Calculated properties

Co3GeSi (Cmcm)
functional: LDA (VWN)
theoretical band-gap energy: 0.00 eV

orthorhombic Br2 Cl1 Cs1 Sn1 (Amm2)
functional: DFT-LDA
theoretical band-gap energy: 0.24 eV
experiment: Br2 Cl1 Cs1 Sn1 (alloy, Pm-3m): band gap = 2.1 eV (diffuse reflectance)

Sc5SiSe4S (C2/m)
functional: v2-sregTM
theoretical band-gap energy: 0.00 eV

monoclinic Cu1 Ga1 Te3 Ti1 (P21/m)
functional: HSE06 hybrid DFT
theoretical band-gap energy: 0.11 eV

tetragonal Au1 Pb3 (I-42m), (100) surface, 9.0 Å film
functional: HSE12s
theoretical band-gap energy: 0.00 eV
experiment: bulk Au1 Pb3 (I-42m): band gap = 0 eV (a metal, no gap)

orthorhombic Fe1 Mn1 Sn1 (Pnma), -1.2% biaxial strain in the (001) plane
functional: HSE06 hybrid DFT
theoretical band-gap energy: 0.00 eV

monoclinic CuF3 (copper(III) fluoride) (C2/m)
functional: HSE06 hybrid DFT
theoretical band-gap energy: 3.82 eV

orthorhombic YCmS3 (Cmcm)
functional: HSE06 hybrid DFT
theoretical band-gap energy: 1.65 eV

monoclinic Al1 Fe4 Ge1 O8 (Cm)
functional: HSE06 hybrid DFT
theoretical band-gap energy: 1.08 eV

alpha-bismuth ferrite, +2% biaxial strain in the (10-10) plane, other dimensions held
functional: HSE06 hybrid DFT
theoretical band-gap energy: 3.59 eV

orthorhombic B4 Mo1 Y1 (Pbam)
functional: GW (G0W0 from r²SCAN)
theoretical band-gap energy: 0.40 eV
experiment: band gap = 0.28 eV (resistivity vs temperature)

trigonal Eu1 Mg5 Sb4 (P-3m1)
functional: r²SCAN+rVV10
theoretical band-gap energy: 0.00 eV

orthorhombic SrSnO3 (strontium stannate) (Imma), +1.2% uniaxial strain along [010]
functional: evGW0@r²SCAN
theoretical band-gap energy: 3.91 eV
experiment: SrSnO3 (Pnma): optical gap = 3.88 eV (298 K, direct allowed, undoped sample, UV-visible absorption)

orthorhombic Ag2 Cl6 Ni1 (Pnnm)
functional: HSE06 hybrid DFT
theoretical band-gap energy: 0.48 eV

tetragonal Sn1 Zn1 Zr2 (I4/mmm)
functional: DFT-LDA
theoretical band-gap energy: 0.00 eV

In3GaO6 (Ia-3)
functional: HSE06 hybrid DFT
theoretical band-gap energy: 2.79 eV

monoclinic Ca3 O10 Se1 Te2 (P21)
functional: HSE06 hybrid DFT
theoretical band-gap energy: 5.22 eV

orthorhombic Ca1 Ga4 Ir1 (Pmma), (001) surface, 20.7 Å film
functional: r²SCAN+SOC
theoretical band-gap energy: 0.00 eV

Ga2SnGeS6 (Fdd2), on the r2SCAN+rVV10 structure
functional: HSE06 hybrid DFT
theoretical band-gap energy: 2.19 eV

CsCr3S5 (C2/m)
functional: r2SCAN meta-GGA
theoretical band-gap energy: 1.24 eV

orthorhombic Ba1 Ca1 Si1 (Pnma)
functional: GW (G0W0 from r²SCAN)
theoretical band-gap energy: 0.73 eV

SrRuGa6 (P4/mmm)
functional: r2SCAN meta-GGA
theoretical band-gap energy: 0.00 eV

orthorhombic AgCNS, -1% uniaxial strain along [001]
functional: GW (G0W0 from r²SCAN)
theoretical band-gap energy: 3.91 eV
experiment: AgCNS (C2/c): band gap = 3.4 eV (powder, nanostructure, diffuse reflectance)

rhombohedral As2 Se3 Si3 (R-3m)
functional: r²SCAN+rVV10
theoretical band-gap energy: 0.00 eV